[DFT-PBEsol] SrCd2As2 (#164): bulk modulus = 53 GPa
[DFT-PBE] SrCl2 (#58): bulk modulus = 12 GPa; vs lab value: SrCl2 (fluorite, Fm-3m): bulk modulus 37.88 GPa (single crystal, 300 K, adiabatic, resonance)
[r2SCAN+rVV10] LiTaF6 (R-3): bulk modulus = 22 GPa
[DFT-PBEsol] alpha-MgH2, strained +4.5% in shear between [001] and [100]: bulk modulus = 52 GPa; vs lab value: unstrained MgH2 (P42/mnm): bulk modulus 43 GPa (give or take 2, at room temperature)
[PET-OMAD-S (machine-learned potential)] scheelite-type NaO4I: bulk modulus = 28 GPa
[DFT-PBEsol] KZnAs (#194): bulk modulus = 35 GPa
[PET-OMAD-S (machine-learned potential)] TaP (#187): bulk modulus = 198 GPa; vs lab value: TaP (I41md): bulk modulus 225 GPa (synchrotron XRD in a diamond anvil cell)
[DFT (LDA)] LuZnSn (F-43m): bulk modulus = 77 GPa
[PET-OMAD-S (machine-learned potential)] Nb, at a pressure of 8 GPa: bulk modulus = 176 GPa; vs lab value: Nb (bcc, Im-3m) at ambient pressure: bulk modulus 170.3 GPa
[PET-OMAD-S (machine-learned potential)] W4Ti (#166): bulk modulus = 250 GPa
[r2SCAN+rVV10] defect chalcopyrite MnGa2Se4: bulk modulus = 42 GPa; vs lab value: bulk modulus 44 GPa (low-pressure tetragonal phase, high-pressure X-ray diffraction)
[DFT-r2SCAN] In2GaSb3 (#44): bulk modulus = 46 GPa
[DFT-r2SCAN] TlF3 (#62): bulk modulus = 73 GPa
[r2SCAN+rVV10] CuBeF4 (#14): bulk modulus = 44 GPa
[PET-OMat-S+D3(BJ) (machine-learned potential)] GaAl2NP2 (#156): bulk modulus = 101 GPa
[DFT-PBEsol] zinc blende Sn0.5Ge0.5, +1.5% biaxial strain parallel to (001): bulk modulus = 49 GPa